Simulation summary

r2SCAN predicts that monoclinic ordered MnCoGe0.25Si0.75 (space group Pm, monoclinic) has an average volume per atom of 12 Å3/atom.
r2SCAN+U gives rhombohedral Ga2PtCoO6 (space group R3, rhombohedral) an average volume per atom of 10 Å3/atom.
rigid-ion Morse (force field) gives orthorhombic ordered Ba0.5Sr0.5ZrO3 (space group Amm2, orthorhombic) (-1% isotropic strain within the (100) plane) (remark: doubtful) an average volume per atom of 14 Å3/atom.
r2SCAN predicts that TeSeO4 (space group Ima2) has an average volume per atom of 16 Å3/atom. As measured, TeSeO4 (P1) has a volume of 15.14 Å³/atom (diffraction).
PET-MAD-S 1.6 (machine-learned potential) predicts that VMo2NbO8 (space group P2/m) (+0.5% biaxial strain in the (100) plane) has an average volume per atom of 11 Å3/atom.
r2SCAN predicts that Li5PTe (space group P4/mmm) has an average volume per atom of 17 Å3/atom.
SevenNet-0 (machine-learned potential) gives rhombohedral InRh2Mn (space group R-3m, rhombohedral) an average volume per atom of 16 Å3/atom.
PBEsol gives orthorhombic ordered Cd0.5Mg0.5S (space group Pmn21, orthorhombic) (-2.4% [001] uniaxial strain) an average volume per atom of 23 Å3/atom.